orthorhombic Sc6PS4 (Cmcm) / DFT-r2SCAN / plasma frequency: 2.26 eV / rms Fermi velocity: 2.70 ×10⁵ m/s / resistivity times mean free path: 27.6 ×10⁻¹⁶ Ω m² / lowest plasma frequency: 2.10 eV / highest plasma frequency: 2.37 eV / resistivity times mean free path along best axis: 25.0 ×10⁻¹⁶ Ω m²
triclinic WFeMn2O6 (P1) / r2SCAN+U / mean on site force constant (Mn): 139 N/m / mean on site force constant (Fe): 146 N/m / mean on site force constant (W): 584 N/m / mean on site force constant (O): 200 N/m
trigonal CuBiP2Se6 (P-31c) / r2SCAN+rVV10 / theoretical band gap: 0.95 eV [measured: band gap = 1.2 eV (powder, 295 K, diffuse reflectance)]
tetragonal AuLa2O2 (I4/mmm) / DFT-r2SCAN / plasma frequency: 3.24 eV / rms Fermi velocity: 5.51 ×10⁵ m/s / resistivity times mean free path: 25.9 ×10⁻¹⁶ Ω m² / lowest plasma frequency: 0.47 eV / highest plasma frequency: 3.96 eV / resistivity times mean free path along best axis: 17.4 ×10⁻¹⁶ Ω m²
hexagonal AlTi4C2Se (P-6m2) / DFT-PBEsol / lowest optical phonon at the zone centre (negative if imaginary): 121.5 cm⁻¹ / resistivity from phonons at 300 K (in the basal plane): 13.31 μΩ cm / resistivity from phonons at 300 K (along c): 34.23 μΩ cm / electron-phonon coupling constant λ: 0.128 / electrons' mean free path at 300 K: 16.20 nm
trigonal ZrFe2Ba3O9 (P-3m1) / r2SCAN+U / log moment slope with log volume: 0.37 / hydrostatic bulk modulus: 149 GPa
orthorhombic Fe2VB4 (Immm), (112) surface plane / RPBE / adsorption energy of H by RPBE: -0.34 eV / adsorption energy of OH by RPBE: -0.46 eV / adsorption energy of H less that of OH by RPBE: 0.12 eV
orthorhombic In4N2PSb (Amm2) / PET-MAD-S 1.6 (machine-learned potential) / bulk modulus: 80 GPa